Simulation summary

Compound & Symmetry & System & Theory & Remark & Result & expt. \\
\hline
hexagonal Bi1 C2 Hf4 Sb1 & P-6m2, hexagonal & - & DFT (r2SCAN) & - & interband ε2 at 0.5 eV 45; interband ε2 at 0.75 eV 36; interband ε2 at 1 eV 26; interband ε2 at 1.25 eV 24; interband ε2 at 1.5 eV 22; interband ε2 at 2 eV 16 & - \\
CoGa4 & Im-3m & - & DFT (r2SCAN) & - & bulk modulus 93 GPa & - \\
monoclinic Sb2 Te5 & C2/m, monoclinic & holes & HSE06 + spin-orbit coupling & - & thermoelectric power (TEP) at 900 K with doping of 1e+18 per cubic centimetre -49 μV K⁻¹; thermoelectric power (TEP) at 900 K with doping of 1e+19 per cubic centimetre 286 μV K⁻¹; thermoelectric power (TEP) at 900 K with doping of 1e+20 per cubic centimetre 197 μV K⁻¹; thermoelectric power (TEP) at 900 K with doping of 1e+21 per cubic centimetre 58 μV K⁻¹ & - \\
rhombohedral Mn1 Nb1 Ni9 V1 & R3m, rhombohedral & - & DFT (r2SCAN) & - & ΔHf -0.20 eV/atom & - \\
monoclinic Ba6 Bi3 Br2 I1 & C2/m, monoclinic & - & DFT (PBEsol) & doubtful & mean high-frequency relative permittivity 8.110; n∞ (orientational average) 2.848 & - \\
C3H9NO3S & P212121 & - & r²SCAN+rVV10 & - & S quadrupolar coupling constant CQ (absolute value) 1.90 MHz; maximum sulfur nuclear quadrupole resonance (NQR) frequency 1.02 MHz & - \\
orthorhombic Al1 Co9 La2 & Cmmm, orthorhombic & - & DFT (r2SCAN) & - & closest Co–Co contact distance 2.38 angstrom; closest Co–Al contact distance 2.61 angstrom; closest La–Co contact distance 2.81 angstrom & - \\
monoclinic As2 La1 P3 & P21/m, monoclinic & - & r²SCAN + spin-orbit coupling & The undoped crystal's own electrons and holes change the coefficient by 10 μV/K or more up to 10²⁰ per cm³ at 300 K, up to 10²⁰ at 600 K and up to 10²⁰ at 900 K, and the second set's often at heavier doping and lower temperature too. Those values, of which some even have their sign reversed, hang on the overlap, and on giving electrons and holes the same relaxation time. r2SCAN can close a real gap. HSE06 gives these bands a gap of 0.09 eV & Seebeck coefficient at zero doping and T = 300 K 4 μV K⁻¹; Seebeck coefficient at zero doping and T = 600 K -1 μV K⁻¹ & - \\
monoclinic Cl1 Pr3 S8 Si2 & C2/c, monoclinic & - & DFT (r2SCAN) & - & closest Si–S contact distance 2.11 angstrom; closest Pr–S contact distance 2.90 angstrom; closest Pr–Cl contact distance 2.92 angstrom & - \\
indium phosphide (InP) & - & diffusion of the Hf_In-v_In complex, q = -2 & DFT (r2SCAN) & - & energy barrier for three-dimensional migration 1.60 eV; highest transition-state energy among solute hops 1.06 eV & - \\
rhombohedral Fe1 H6 Li3 Na1 & R-3m, rhombohedral & Fe-57 Mossbauer data & DFT (r2SCAN) & - & Fe isomer shift relative to α-Fe 0.09 mm/s; Fe quadrupole splitting -0.06 mm/s; Vzz(Fe) -0.36 ×10²¹ V/m²; (Vxx − Vyy)/Vzz at the Fe site 0.00 & - \\
RbZnAuTe2 & Cmme & -1.2% biaxial strain in the (010) plane & DFT (PBEsol) & - & calculated energy gap 1.17 eV & - \\
tetragonal Cu5 Ti1 Zn4 & P4/mmm, tetragonal & - & DFT (r2SCAN) & - & stiffness coefficient c11 161 GPa; stiffness coefficient c12 114 GPa; stiffness coefficient c13 132 GPa; stiffness coefficient c33 143 GPa; stiffness coefficient c44 101 GPa; stiffness coefficient c66 83.0 GPa & - \\
tetragonal Cd1 Li2 Se4 Sn1 & I-42m, tetragonal & - & HISS & - & atomic volume 25.8 Å^3/atom & Cd1 Li2 Se4 Sn1 (Pna21): volume = 25.80 Å³/atom (293 K, diffraction) \\
rhombohedral O12 Rh1 Ru1 Sr8 & R-3, rhombohedral & - & DFT (r2SCAN) & - & atomic volume 14.9 Å^3/atom & - \\
monoclinic Ga3 Pr3 Pt8 & C2/m, monoclinic & - & r²SCAN with the coupling to phonons & - & electronic specific heat coefficient γ calculated with r2SCAN 15.64 mJ/(mol K²) & - \\
aluminum nitride (AlN) & - & - & r²SCAN-L & without LO-TO splitting & maximum zone-center phonon frequency (no LO-TO splitting) 732 cm^-1 & AlN (F-43m): highest zone-centre phonon = 646 cm⁻¹ (film, infrared spectroscopic ellipsometry) \\
R3m BaTiO3(11-20)/I4/mcm BaTe2(112) stack, fit 2 & - & - & r²SCAN+rVV10 & - & work of separation 0.958 J/m^2; minimum distance across the interface d_min 2.49 angstrom; dipole potential step across the interface -0.175 eV & - \\
monoclinic Mo2 S8 Ti1 Zr1 & Cm, monoclinic & - & M11-L & - & calculated energy gap 0.00 eV & - \\
monoclinic F5 Li1 Tc1 & C2/c, monoclinic & - & hybrid DFT (HSE06) & - & calculated energy gap 3.63 eV & - \\
rhombohedral Cd1 Mg1 S2 & R3m, rhombohedral & (11-20) slab, slab thickness = 6.1 Å & r²SCAN+D3(BJ)-ATM & - & surface ionisation energy 6.23 eV & - \\
orthorhombic ytterbium(II) bromide (YbBr2) & Pnnm, orthorhombic & (010) slab, slab thickness = 10.2 Å & hybrid DFT (HSE06) & 4f levels left out & surface ionisation energy 8.22 eV & - \\
tetragonal Ba1 Ge2 P2 & P42mc, tetragonal & neutral P vacancy defect, P-rich & DFT (r2SCAN) & - & unrelaxed defect formation energy 2.11 eV; change in net magnetic moment 1 μB & - \\
rhombohedral Nb3 Pt1 V8 & R3m, rhombohedral & - & DFT (r2SCAN) & - & atomic volume 14.7 Å^3/atom & - \\